Calculated properties

With r²SCAN, we obtain for ordered Zr0.5Ti0.5Zn2 (F-43m, No. 216) (+2.25% biaxial strain parallel to (001), zero out-of-plane strain) (remark: without LO-TO splitting) a highest zone-center phonon of 269 cm⁻¹.

Calculations on ordered RbNa0.5Li0.5Te (P-4m2, No. 115) with GGA-PBEsol (remark: without LO-TO splitting) yield a highest zone-center phonon of 255 cm⁻¹.

With r2SCAN+rVV10, we obtain for ordered Hg0.4Cd0.4Zn0.2Te (I-4m2, No. 119) (remark: without LO-TO splitting) a highest zone-center phonon of 175 cm⁻¹.

With PET-OMat-S (machine-learned potential), we obtain for Hg2BeS3 (Imm2, No. 44) (remark: without LO-TO splitting) a highest zone-center phonon of 521 cm⁻¹.

Calculations on ordered YSc0.5In0.5N2 (Pmmm, No. 47) with GGA-PBEsol (remark: without LO-TO splitting) yield a highest zone-center phonon of 590 cm⁻¹.

Calculations on HfPb2O4 (P4_2/mbc, No. 135) (same cell size and shape as Sn2HfO4) with GGA-PBEsol (remark: without LO-TO splitting) yield a highest zone-center phonon of 649 cm⁻¹.

Calculations on KMgTeI (P3m1) with r²SCAN (remark: without LO-TO splitting) yield a highest zone-center phonon of 272 cm⁻¹.

Calculations on AlNi6Zr (P4/mmm, No. 123) (biaxial ε_∥ = -1.5%, (110) plane) with GGA-PBEsol (remark: without LO-TO splitting) yield a highest zone-center phonon of 351 cm⁻¹.

With r²SCAN, we obtain for FrCuF5 (Immm) (remark: without LO-TO splitting) a highest zone-center phonon of 658 cm⁻¹.

Calculations on CuFr5O2Se (P4/mmm, No. 123) with r²SCAN (remark: without LO-TO splitting) yield a highest zone-center phonon of 612 cm⁻¹.

With HSE, we obtain for Li2GeMoN4 (I-4, No. 82) (biaxial ε_∥ = +2%, (001) plane) (remark: without LO-TO splitting) a highest zone-center phonon of 958 cm⁻¹.

Calculations on Sr6CaZrB6O18 (R-3, No. 148) with r²SCAN (remark: without LO-TO splitting) yield a highest zone-center phonon of 1352 cm⁻¹.

With GGA-PBEsol, we obtain for ordered LiTlS0.5Te1.5 (C2, No. 5) (biaxial ε_∥ = -0.5%, (001) plane) (remark: without LO-TO splitting) a highest zone-center phonon of 396 cm⁻¹.

Calculations on PdNi2InSb (P3m1) (at 5 GPa) with HSE (remark: without LO-TO splitting) yield a highest zone-center phonon of 289 cm⁻¹.

With rVV10, we obtain for TiAs2S6 (R3) (-1.5% biaxial strain in the (0001) plane) (remark: without LO-TO splitting) a highest zone-center phonon of 381 cm⁻¹.

With vdW-DF2, we obtain for HgCu2GeS2Te2 (C2, No. 5) (remark: without LO-TO splitting) a highest zone-center phonon of 263 cm⁻¹.

Calculations on C2H5Li2NO6S (Pna2_1, No. 33) with r2SCAN+rVV10 (remark: without LO-TO splitting) yield a highest zone-center phonon of 3392 cm⁻¹.

Calculations on ordered BaZn0.75Hg0.25As (P1, No. 1) (same cell size and shape as Ca4Zn3HgAs4) with MACE-MPA-0 (machine-learned potential) (remark: without LO-TO splitting) yield a highest zone-center phonon of 238 cm⁻¹.

Calculations on strontium hexafluorogermanate (R-3, No. 148) with DFT-LDA (remark: doubtful: it relaxed to a cell whose proportions differ from the given one's by over 8%; without LO-TO splitting) yield a highest zone-center phonon of 603 cm⁻¹.

With GGA-PBEsol, we obtain for SnZr3 (Cmcm, No. 63) (remark: without LO-TO splitting) a highest zone-center phonon of 207 cm⁻¹.

Calculations on K4OBr2 (I4/mmm, No. 139) with r2SCAN+rVV10 (remark: without LO-TO splitting) yield a highest zone-center phonon of 301 cm⁻¹.

Calculations on Sc4MgCaS8 (R3m, No. 160) with r²SCAN (remark: without LO-TO splitting) yield a highest zone-center phonon of 376 cm⁻¹.

Calculations on K3Cu3P2 (R-3m) (at 4 GPa) with GGA-PBEsol (remark: without LO-TO splitting) yield a highest zone-center phonon of 404 cm⁻¹.

Calculations on Cu(HSeO3)2·2H2O (P2_1/c, No. 14) with r2SCAN+rVV10 (remark: without LO-TO splitting) yield a highest zone-center phonon of 3567 cm⁻¹.

With GGA-PBEsol, we obtain for AlFe4VGe2 (R-3m, No. 166) (remark: without LO-TO splitting) a highest zone-center phonon of 358 cm⁻¹.

With GGA-PBEsol, we obtain for AuCs3Br2 (I4/mmm, No. 139) (remark: without LO-TO splitting) a highest zone-center phonon of 75 cm⁻¹.

With GGA-PBEsol, we obtain for SnZn2Co4Fe (P4/mmm, No. 123) (remark: without LO-TO splitting) a highest zone-center phonon of 292 cm⁻¹.

Calculations on AlInCa2S5 (Cmc2_1, No. 36) with r²SCAN (remark: without LO-TO splitting) yield a highest zone-center phonon of 522 cm⁻¹.

Calculations on Ru2CuSr6O12 (C2/m, No. 12) with r²SCAN (remark: without LO-TO splitting) yield a highest zone-center phonon of 761 cm⁻¹.

Calculations on rutile tin dioxide (P4_2/mnm, No. 136) (under uniaxial strain of -0.8% in the [110] direction) with r²SCAN (remark: without LO-TO splitting) yield a highest zone-center phonon of 772 cm⁻¹. In experiments on unstrained SnO2 (rutile, P42/mnm), the highest zone-centre phonon is 782 cm⁻¹ (single crystal, B2g).

Calculations on xenotime terbium phosphate with rVV10 (remark: without LO-TO splitting) yield a highest zone-center phonon of 989 cm⁻¹. Measurements on it find a highest zone-centre phonon of 1048 cm⁻¹ (295 K, micro-Raman).

With GGA-PBEsol, we obtain for Hg2GaAl (C2/m) (remark: without LO-TO splitting) a highest zone-center phonon of 232 cm⁻¹.